According to r²SCAN, ErLuNi (Pnma) has a volume of 22 Å^3/atom.
At the r²SCAN level, Cs2InH5 (P4/mmm) shows a volume of 22 Å^3/atom.
According to r²SCAN, CuCoSnTe4 (Imma) has a volume of 26 Å^3/atom.
At the r²SCAN level, Zr2SnO2 (I4/mmm) shows a volume of 16 Å^3/atom.
According to PET-OMat-S (machine-learned potential), Sn3SeTe2 (P-3m1) (P-3m1-ordered, unlike-pair fraction 17%) has a volume of 31 Å^3/atom.
At the r²SCAN level, TiIn6 (Fm-3m) shows a volume of 24 Å^3/atom.
According to LAK, Ti3Zn2Ge (P4/mmm) (remark: doubtful) has a volume of 16 Å^3/atom.
According to r²SCAN, HgCd2NpO6 (R3) has a volume of 14 Å^3/atom.
At the revPBE level, B2 caesium bromide shows a volume of 47 Å^3/atom.
At the GGA-PBEsol level, L11 PtCu shows a volume of 13 Å^3/atom.
At the r²SCAN level, KAuSn (I4/mmm) shows a volume of 30 Å^3/atom.
According to r²SCAN, NbV5O15 (Cm) has a volume of 13 Å^3/atom.
According to OFR2, V4GaAlN2 (P-6m2) has a volume of 11 Å^3/atom.
According to LDA, ScInTe2 (P-3m1) has a volume of 28 Å^3/atom.
According to r²SCAN, UGa2 (P6/mmm) has a volume of 21 Å^3/atom. Measurements on it find a volume of 20.52 Å³/atom (diffraction).
According to GGA-PBEsol, Rb2P5N (Fmmm) has a volume of 30 Å^3/atom.
According to r²SCAN, Sr2MgRh4Ge3 (P-4m2) has a volume of 19 Å^3/atom.
According to r²SCAN, LaMn2AlGaB (P4mm) (remark: doubtful) has a volume of 17 Å^3/atom.
According to r²SCAN, Zr5BSb3 (P63/mcm) has a volume of 20 Å^3/atom.
According to r2SCAN+rVV10, Y5Sb2P (Pnma) has a volume of 26 Å^3/atom.
At the r²SCAN level, MgIn6Bi (C2/m) shows a volume of 29 Å^3/atom.
According to HSE, Li2PbGeTe2SSe (Cm) has a volume of 27 Å^3/atom.
According to PET-OMat-S (machine-learned potential), Pb2Cd4SSe5 (P3m1) has a volume of 32 Å^3/atom.
At the r²SCAN level, L21 TiRu2Si shows a volume of 13 Å^3/atom.
At the r²SCAN level, Fe5Ni6Pd (Cmmm) shows a volume of 12 Å^3/atom.
At the r²SCAN level, Sr2TeSe2 (I4/mmm) (at p = 1 GPa) shows a volume of 30 Å^3/atom.
At the HSE level, HfZr2SiO8 (I-42m) shows a volume of 11 Å^3/atom.
At the r²SCAN level, Ni2Ga3 (P-3m1) shows a volume of 14 Å^3/atom. In the lab, it shows a volume of 13.89 Å³/atom (diffraction).
At the r²SCAN level, Ti3RuRh2 (P4/mmm) shows a volume of 15 Å^3/atom.
According to CHGNet 0.3.0 (machine-learned potential), Ca3SnSe4 (P4/mmm) (at 0.5 GPa) has a volume of 27 Å^3/atom.
According to r²SCAN, Ag3Au4Sn2 (P-1) has a volume of 19 Å^3/atom.
At the r²SCAN level, Sr2Ca2In2N (I41/amd) shows a volume of 27 Å^3/atom.